Zn16Ni7Sc6 in Fm-3m, cubic; DFT-r2SCAN; states at the Fermi level per eV per atom of its element (Sc 3d) 1.08; states at the Fermi level per eV per atom of its element (Ni 3d) 0.57; states at the Fermi level per eV per atom of its element (Zn 3d) 0.012
In4Ba in I4/mmm, tetragonal; DFT-r2SCAN; plasma energy 3.9 eV; root mean square Fermi speed 0.93 ×10⁶ m/s; coupling weighted logarithmic mean phonon energy 6.6 meV; coupling weighted root mean square phonon energy 9.3 meV; lambda times mean square phonon energy 27 meV²; phonon energy below which half of lambda lies 6.3 meV
Mg2Pd2Zn in Immm; PET-OMat-S (machine-learned potential); bulk modulus 80 GPa
C20H14F4O4 in P-1, at 0.5 GPa; HSE06+D3(BJ) (remark: without LO-TO splitting); highest zone-center phonon frequency 3270 cm-1
In0.3125Ga0.6875As0.75Sb0.25–In0.25Al0.75As0.75Sb0.25 heterointerface grown on InP(001); HSE06 with spin–orbit coupling; electron barrier from the first layer into the second 0.736 eV; hole barrier from the first layer into the second 0.358 eV; calculated first layer's gap 0.495 eV; calculated second layer's gap 1.59 eV
MgCr2O2(PO4)2 in P-1; r2SCAN+U; elastic constant (C44) 108 GPa; elastic constant (C55) 105 GPa; elastic constant (C66) 59.2 GPa; elastic constant (C14) 3.2 GPa; elastic constant (C15) 20.2 GPa; elastic constant (C16) 0.0 GPa
CuPtNb2 in I4/mmm, tetragonal; PET-OMat-S (machine-learned potential); lowest optical phonon at the zone centre (negative if imaginary) 119.7 cm⁻¹
GaPd2Y3 in P4/mmm, tetragonal, substitutional La impurity at the Y site (8-fold site), on 1 of 12 sublattice sites; PET-OMAD-S (machine-learned potential); substitution energy 0.28 eV
LuSbI6 in C2; HSE06+BSE (remark: doubtful); binding energy of the lowest direct exciton 0.505 eV; energy of the lowest bright exciton 2.740 eV; refractive index at 589 nm with excitons 2.767
NiPtCo4 in P6/mmm, hexagonal, under 9 GPa; DFT-HSE06; calculated band gap 0.00 eV
Mn2NbSe6 in C2/m; r2SCAN+rVV10; volume 21.8 Å³/atom
Ag3Ni/Al2O3 gate stack; DFT-r2SCAN (remark: a learned potential made the glass; this method failed a lab check: effective work function on HfO₂); effective work function 4.168 eV
Eu2CdAs2 in Cmc21; r2SCAN+rVV10; elastic constant (C11) 108 GPa; elastic constant (C12) 37.7 GPa; elastic constant (C13) 32.5 GPa; elastic constant (C22) 81.5 GPa; elastic constant (C23) 34.0 GPa; elastic constant (C33) 49.3 GPa
ZnCdMgS3 in P6_3mc, hexagonal; r2SCAN-L (remark: doubtful: it includes the strain energy of another functional's geometry); formation energy -1.08 eV/atom
IrMgSb in F-43m, cubic; DFT-r2SCAN; shear modulus 40.4 GPa; Young's modulus 109 GPa; Poisson ratio 0.35; density 9.35 g/cm³; hydrostatic bulk modulus 122 GPa; universal anisotropy index 0.02
In2MgTe4 in P-42m, tetragonal; r2SCAN+rVV10; mean electron effective mass 0.18 m_e
AgTi2 in Cmcm, orthorhombic; DFT-r2SCAN; states at the Fermi level per eV per atom of its element (Ti 3d) 0.98; states at the Fermi level per eV per atom of its element (Ag 4d) 0.057
Pu2ThF11 in Ibam, orthorhombic; r2SCAN+U; volume 18.0 Å³/atom
ZnCaSrAs2 in Cmc2_1, orthorhombic; r2SCAN+rVV10 and r2SCAN; strongest infrared line 195 cm-1; strongest infrared line's intensity 405 km/mol; total infrared intensity 1385 km/mol; highest polar longitudinal frequency 263 cm-1
Nb2ZnSe4 in C2/m, monoclinic; DFT-r2SCAN; bulk modulus 81 GPa
Mn3Ni0.75Cu0.25N in Pm-3m, random alloy; DFT-r2SCAN; mean nearest neighbour distances (Mn–Ni) 2.75 Å; mean nearest neighbour distances (Mn–Cu) 2.78 Å
Pb2Pd in I4/mcm, tetragonal; PBE+D3; longitudinal speed of sound 2.92 km/s; transverse speed of sound 1.33 km/s; Debye temperature 155 K; vs lab value: Debye temperature 152 K (calorimetric, low-temperature specific heat)
BeMgSi2As4 in I-4, tetragonal; HSE06 with spin–orbit coupling; undoped conductivity over relaxation time (a, 900 K) 0.00020 ×10¹⁸ per Ω m s; undoped conductivity over relaxation time (c, 900 K) 0.00016 ×10¹⁸ per Ω m s
Rh2LaP2 in I4/mmm, tetragonal; HSEsol; volume 16.8 Å³/atom